| formula | space group | case | functional | result | lab value |
|---|---|---|---|---|---|
| La₂Mn₂Si₂C | C2/m | transition: Néel | PBE force theorem | Curie–Weiss temperature from the magnetic force theorem -479 K; spin-wave bandwidth (magnetic force theorem) 123 meV; magnon velocity from the magnetic force theorem 46.2 km/s | - |
| PdHg2 | P4/mmm | - | r²SCAN | density ρ 12.62 g/cm³; energy relative to competing phases -12 meV/atom; cohesive energy of the solid 1.86 eV/atom; DOS at E_F 0.42 per eV per atom | - |
| TiOF | P4/mmm | - | r²SCAN+rVV10 | density ρ 4.31 g/cm³; cohesive energy of the solid 6.31 eV/atom; DOS at E_F 0.388 per eV per atom | TiOF (rutile, P42/mnm): density = 4.22 g/cm³ (X-ray density, X-ray cell) |
| NaRh₆GeAs₃ | P6̄m2 | - | r²SCAN | density ρ 9.30 g/cm³; cohesive energy of the solid 4.78 eV/atom; DOS at E_F 0.413 per eV per atom | - |
| B1 CaSe | - | (001) plane strained biaxially by +2%, remaining dimensions unchanged | GGA-PBEsol | average nearest-neighbor distance 2.934 angstrom; shortest Ca–X distance (X in the first shell) 2.934 angstrom; largest Ca–ligand distance in the first coordination shell 2.992 angstrom | - |
| ordered MnSe₀.₅Te₀.₅ | P6̄m2 | (0001) plane strained biaxially by -1.2% | GGA-PBE | computed band gap 0.00 eV | MnSe0.5Te0.5 (alloy, P63mc): band gap = 2.7 eV (film, UV-visible optical transmission) |
| LaPt5 | P6/mmm | - | r²SCAN | density ρ 16.52 g/cm³; energy relative to competing phases -109 meV/atom; cohesive energy of the solid 6.22 eV/atom; DOS at E_F 0.65 per eV per atom | - |
| LiWS₂ | P2₁/m | - | r²SCAN | average volume per atom 15.3 Å3/atom | - |